{"compound": "GaSiCN", "space_group": "P3m1", "method": "PET-OMAD-S (machine-learned potential)", "entropy (298.15 K) [J/(mol K)]": 50.76}
{"compound": "MoSi", "space_group": "P4/nmm, No. 129", "method": "GGA-PBEsol", "entropy (298.15 K) [J/(mol K)]": 44.00}
{"compound": "Mg3BN3", "space_group": "P4/mmm, No. 123", "system": "at a pressure of 10 GPa", "method": "DFT-LDA", "entropy (298.15 K) [J/(mol K)]": 93.10}
{"compound": "TiAl", "space_group": "P-6m2, No. 187", "method": "GGA-PBEsol", "entropy (298.15 K) [J/(mol K)]": 54.58, "lab value": "TiAl (P4/mmm): standard entropy 52.3 J/(mol K) (298 K)"}
{"compound": "MnFe", "space_group": "P-6m2", "method": "GGA-PBEsol", "entropy (298.15 K) [J/(mol K)]": 48.40}
{"compound": "rhombohedral β-CuCNS", "method": "r²SCAN", "entropy (298.15 K) [J/(mol K)]": 104.12}
{"compound": "NbB2", "space_group": "R-3m", "method": "r²SCAN", "entropy (298.15 K) [J/(mol K)]": 45.30, "lab value": "NbB2 (P6/mmm): standard entropy 37.7 J/(mol K) (298 K)"}
{"compound": "Ti2N2S", "space_group": "P-3m1, No. 164", "method": "PET-OMAD-S (machine-learned potential)", "entropy (298.15 K) [J/(mol K)]": 84.90}
{"compound": "Al2Se5", "space_group": "I4/m, No. 87", "method": "PET-OMAD-S (machine-learned potential)", "entropy (298.15 K) [J/(mol K)]": 237.44}
{"compound": "cinnabar-type HgSe", "method": "r²SCAN", "entropy (298.15 K) [J/(mol K)]": 100.66, "lab value": "HgSe (F-43m): standard entropy 24.1 cal/(mol K) (298 K)"}
{"compound": "Ba3Se2Te", "space_group": "P-3m1, No. 164", "method": "r²SCAN", "entropy (298.15 K) [J/(mol K)]": 283.92}
{"compound": "Cd2SeTe", "space_group": "P3m1, No. 156", "method": "GGA-PBEsol", "entropy (298.15 K) [J/(mol K)]": 182.92}
{"compound": "ZrN", "space_group": "P63/mmc, No. 194", "method": "PET-OMAD-S (machine-learned potential)", "entropy (298.15 K) [J/(mol K)]": 35.82, "lab value": "ZrN (Fm-3m): standard entropy 9.29 cal/(mol K) (S(298.15 K) - S(0 K))"}
{"compound": "HfN", "space_group": "P63/mmc", "method": "GGA-PBEsol", "entropy (298.15 K) [J/(mol K)]": 40.82, "lab value": "HfN (Fm-3m): standard entropy 45.66 J/(mol K) (298 K)"}
{"compound": "Ga2AsSb", "space_group": "R-3m, No. 166", "method": "r²SCAN", "entropy (298.15 K) [J/(mol K)]": 177.92}
{"compound": "AuCu", "space_group": "R-3m", "method": "GGA-PBEsol", "entropy (298.15 K) [J/(mol K)]": 83.26, "lab value": "AuCu (phase not stated): standard entropy 19.1 cal/(mol K) (298.15 K)"}
{"compound": "SrCaO2", "space_group": "R-3m, No. 166", "method": "PET-OMAD-S (machine-learned potential)", "entropy (298.15 K) [J/(mol K)]": 97.60}
{"compound": "SrCaTe2", "space_group": "R-3m, No. 166", "method": "r²SCAN", "entropy (298.15 K) [J/(mol K)]": 172.00}
{"compound": "HgCdS2", "space_group": "P3m1", "method": "GGA-PBEsol", "entropy (298.15 K) [J/(mol K)]": 160.32}
{"compound": "Mg2Ge", "space_group": "P4/nmm", "method": "r²SCAN", "entropy (298.15 K) [J/(mol K)]": 98.58, "lab value": "Mg2Ge (Fm-3m): standard entropy 20.67 cal/(mol K) (298 K)"}
{"compound": "LuSc3N4", "space_group": "P4/mmm, No. 123", "method": "GGA-PBEsol", "entropy (298.15 K) [J/(mol K)]": 138.48}
{"compound": "GaAl4N5", "space_group": "I4/m, No. 87", "method": "r²SCAN", "entropy (298.15 K) [J/(mol K)]": 115.3}
{"compound": "GaAlSb2", "space_group": "P-4m2, No. 115", "method": "PET-OMAD-S (machine-learned potential)", "entropy (298.15 K) [J/(mol K)]": 144.40}
{"compound": "TaAl", "space_group": "P63/mmc", "method": "PET-OMAD-S (machine-learned potential)", "entropy (298.15 K) [J/(mol K)]": 60.28}
{"compound": "TeO3", "space_group": "R-3c, No. 167", "method": "GGA-PBEsol", "entropy (298.15 K) [J/(mol K)]": 66.64, "lab value": "standard entropy 63.48 J/(mol K) (298 K)"}
{"compound": "MgLaAgP2", "space_group": "P3m1, No. 156", "method": "r²SCAN", "entropy (298.15 K) [J/(mol K)]": 160.50}
{"compound": "GaInS2", "space_group": "R3m", "method": "GGA-PBEsol", "entropy (298.15 K) [J/(mol K)]": 152.56}
{"compound": "BaSrCu4O4", "space_group": "I-4m2, No. 119", "method": "GGA-PBEsol", "entropy (298.15 K) [J/(mol K)]": 317.6, "n_avg (long-wavelength limit, mean over directions)": 2.484}
{"compound": "Fe3Ti2Si", "space_group": "P-3m1, No. 164", "method": "GGA-PBEsol", "remark": "doubtful: differences from other cells or methods may come from unequal k-meshes, smearings or other settings", "entropy (298.15 K) [J/(mol K)]": 124.14}
{"compound": "GaAlAsSb", "space_group": "P3m1", "method": "r²SCAN", "entropy (298.15 K) [J/(mol K)]": 129.60}
{"compound": "CaAgP", "space_group": "P63/mmc", "method": "GGA-PBEsol", "entropy (298.15 K) [J/(mol K)]": 105.36}
{"compound": "hexagonal close-packed Ir", "method": "GGA-PBEsol", "entropy (298.15 K) [J/(mol K)]": 36.92, "lab value": "Ir (Fm-3m): standard entropy 35.5 J/(mol K) (298.15 K, evaluated compilation)"}